Formula	Space group	lab value	Method	Remark	Result
orthorhombic As1 Ca4 S4 Y1	#71	-	r²SCAN+rVV10	-	density 3.23 g/cm³; energy above competing phases 60 meV/atom; cohesive energy 5.15 eV/atom
rhombohedral B2 Ga5 P4 Sb3	#160	-	r2SCAN meta-GGA	-	density 4.895 g/cm³; mean distance to the nearest neighbour 2.290 Å; lattice constant a 3.878 Å; lattice constant c 67.15 Å; mean distance from the B site to its 4 nearest neighbours 2.301 Å
hexagonal Ba1 Mo1 O3	#194	Ba1 Mo1 O3 (perovskite type, Pm-3m): density 7.079 g/cm³ (X-ray cell volume)	r2SCAN meta-GGA	-	density 6.72 g/cm³; energy above competing phases 36 meV/atom
cubic Co2 Ge1 Li1	#225	a = 5.673 Å (diffraction)	DFT (PBEsol)	-	density 7.767 g/cm³; mean distance to the nearest neighbour 2.393 Å; lattice constant a 5.527 Å; mean distance from Li to its 8 nearest neighbours 2.393 Å
MnPdZn	Pnma	-	r2SCAN meta-GGA	-	density 8.70 g/cm³; cohesive energy 3.34 eV/atom; states at Fermi level 0.294 per eV per atom
amorphous Fe41P22Zr19Co18	-	-	r2SCAN meta-GGA	a learned potential made the glass	density 7.011 g/cm³; formation energy -0.384 eV/atom
monoclinic As2 Li1 O7 Sc1	#5	-	r2SCAN meta-GGA	-	density 3.80 g/cm³
tetragonal Cd1 P1 Pt5	#123	-	r2SCAN meta-GGA	-	density 16.90 g/cm³; energy above competing phases -56 meV/atom; cohesive energy 5.11 eV/atom; states at Fermi level 0.39 per eV per atom
orthorhombic Cu2 O3 Sr1	#65	-	r²SCAN+U	-	density 5.50 g/cm³; energy above competing phases 10 meV/atom
orthorhombic Ba1 F6 Ni2	#62	-	r2SCAN meta-GGA	-	density 4.91 g/cm³; energy above competing phases 33 meV/atom; cohesive energy 4.74 eV/atom
amorphous Ti48La35Hf17 oxide	-	-	r²SCAN+rVV10	a learned potential made the glass	density 5.868 g/cm³; Young's modulus 106.157 GPa; mean coordination of the cations 6.431; mean bond length 2.213 Å; formation energy -3.587 eV/atom
In0.72Si0.19Zn0.09O1.55 glass	-	-	r²SCAN+rVV10	a learned potential made the glass	density 5.923 g/cm³; Young's modulus 99.444 GPa; mean coordination of the cations 5.197; mean bond length 2.067 Å; formation energy -2.028 eV/atom
Co3Ir2O7	Pmn21	-	r²SCAN+U	-	density 9.09 g/cm³; states at Fermi level 0.215 per eV per atom
Sb0.35Se0.65 glass	-	-	r²SCAN+rVV10	a learned potential made the glass	density 5.133 g/cm³; formation energy -0.145 eV/atom
monoclinic Ga1 O4 Ru1	#13	-	r2SCAN meta-GGA	-	density 6.39 g/cm³; energy above competing phases 20 meV/atom; cohesive energy 4.87 eV/atom
trigonal S4 Te2 Zr3	#164	-	r2SCAN meta-GGA	-	density 4.57 g/cm³; energy above competing phases 31 meV/atom; cohesive energy 5.23 eV/atom; states at Fermi level 0.24 per eV per atom